Simulation summary

zincblende GaSb was studied in r²SCAN, where its shear elastic modulus equals 35 GPa and its modulus of elasticity in tension equals 86 GPa. When it is measured, the shear modulus is 34.2 GPa (isotropic average of measured elastic constants) and the Young's modulus is 76 GPa (sphalerite).
AgMgY (Pnma, no. 62) was studied in r²SCAN, where its V/N equals 23 A^3/atom. When AgMgY (P-62m) is measured, the volume is 23.37 Å³/atom (diffraction).